First-principles data

C12H11BrO2 in P21 / r2SCAN+rVV10 / conduction-band density-of-states effective mass: 2.1 m_e / conduction band effective density of states N_c at 300 K: 7.5e+19 cm⁻³ / energy separation between the two lowest conduction bands: 0.02 eV / hole effective mass m_p*: 5.4 m_e / effective hole mass for density of states calculations: 7.2 m_e / hole effective density of states (Nv) at 300 K: 4.8e+20 cm⁻³
rhombohedral Pu3Rb3Se8Ta in R-3m, no. 166 / r2SCAN+rVV10 / magnetic moment: 1.07 μ_B/atom
trigonal B2GaIn3P6 in P3m1, no. 156 / WC / calculated band gap: 0.00 eV
monoclinic CrMg5Se6 in C2/m, no. 12 / DFT (r2SCAN) / chromium electric field gradient (V_zz): 8.82 ×10²¹ V/m² / chromium electric field gradient (EFG) asymmetry parameter: 0.00 / magnitude of the Cr quadrupole coupling constant: 32.0 MHz / highest-frequency Cr NQR line: 16.0 MHz
tetragonal Mn6NiRh in P4/mmm, no. 123 / DFT (r2SCAN) / average Mn Bader charge: 0.32 e / average Ni Bader charge: -0.74 e / average Rh Bader charge: -1.19 e
tetragonal CdCl5Cs3 in I4/mcm, no. 140, point defect Cs_{i}⁰, 36-atom cell, from the pure elements / r2SCAN+D4 (remark: doubtful: it includes the strain energy of another functional's geometry) / formation energy: 0.28 eV
tetragonal Cd2CsP2Rb in P4mm, no. 99 / DFT (LDA) / directionally averaged hole effective mass (harmonic mean): 0.418 m_e
ZrO2 in Pnma, at 300 K / DFT (r2SCAN) / median phonon mean free path for heat conduction: 60 nm / median group speed of heat-conducting phonon modes: 3.8 km/s / median phonon lifetime (heat-carrying modes): 14 ps
rhombohedral AsGe3Si2 in R-3m, no. 166, temperature: 300 / Boltzmann equation in r2SCAN+D4 / average κ_L at 300 K (BTE, r2SCAN): 38.11 W/m-K / mode-averaged phonon linewidth normalized by frequency at 300 K in r2SCAN with van der Waals corrections: 0.3 % / Wigner coherence term as a fraction of the total lattice thermal conductivity at 300 K (r2SCAN, Boltzmann transport): 1.01 %
Fe13Pt3 in Pm-3m, (210) surface / DFT (r2SCAN) / surface energy σ: 2.43 J/m2
monoclinic AsCd2P3Sn2 in C2, no. 5 / r2SCAN+rVV10 and r2SCAN (remark: signs depend on the cell's orientation) / piezoelectric constant d14: 0.3 pC/N / piezoelectric constant d16: 1.2 pC/N / piezoelectric constant d21: 0.8 pC/N / piezoelectric constant d22: 0.6 pC/N / piezoelectric constant d23: -1.6 pC/N / piezoelectric constant d25: -1.0 pC/N
Ti3Zr in P-6m2 / PET-OMat-S (machine-learned potential) / ΔE_f: 0.05 eV per atom
monoclinic Ag4Sb2SnTe8Y(110) surface in C2/m, no. 12 / DFT (r2SCAN) / surface energy σ: 0.31 J/m2
cubic C26Zr27 in Fm-3m, no. 225 / DFT (r2SCAN) / bulk elastic modulus: 222 GPa
tetragonal AsEuFZn in P4/nmm, no. 129 / DFT (r2SCAN) / first moment of the normalized phonon density of states: 155 1/cm / first-moment Debye temperature: 298 K / largest phonon band gap: 17 1/cm / energy of zero-point lattice vibrations: 28.9 meV/atom / specific heat at constant volume at 298 K: 0.303 J/(g K)
rhombohedral Ag2Cl6PbSn in R3, no. 146 / DFT (LDA) (remark: doubtful) / average high-frequency dielectric constant: 4.521 / directionally averaged long-wavelength refractive index: 2.126 / optical anisotropy Δn (n_e − n_o): -0.067
trigonal La2O3(0001) covered by rhombohedral Ba2NF(0001) / r2SCAN+rVV10 with HSE06 band edges / hole barrier from Ba2NF into La2O3: 3.02 eV / electron barrier from La2O3 into Ba2NF: -0.42 eV
tetragonal BaCu2Mg2 in I4/mmm, no. 139 / HSE12s / minimum optical phonon frequency ω_min at the Γ point (imaginary modes negative): 87.43 1/cm
monoclinic Ag2Ga2STe3 in C2, no. 5 / DFT (r2SCAN) / ΔE_f: -0.40 eV per atom
AlVO4 in F-43m, at 6 GPa / G0W0+BSE / binding energy of the lowest zero-momentum exciton: 2.816 eV / lowest dipole-allowed exciton energy: 4.478 eV / index of refraction at 589 nm (excitons included): 1.597
tetragonal CrO4Ta in I4_1md, no. 109 / hybrid DFT (HSE06) / calculated band gap: 4.03 eV [measured: CrO4Ta (alloy, P42/mnm): band gap 2.82 eV (UV-vis diffuse reflectance)]
monoclinic SSe5Sn5(100) surface in C2/m, no. 12, 18.3 Å film / hybrid DFT (HSE06) / electronic density of states near the Fermi level (within about 0.2 eV): 0.295 states/eV per atom
Mg5TiZn6 in Cmmm / DFT (r2SCAN) / reflectance trough wavelength: 570 nm / dip reflectivity R_dip: 65 %
rhombohedral BaF6Pt in R-3, no. 148 / DFT (r2SCAN) (remark: without LO-TO splitting) / highest optical phonon frequency at Γ: 598 1/cm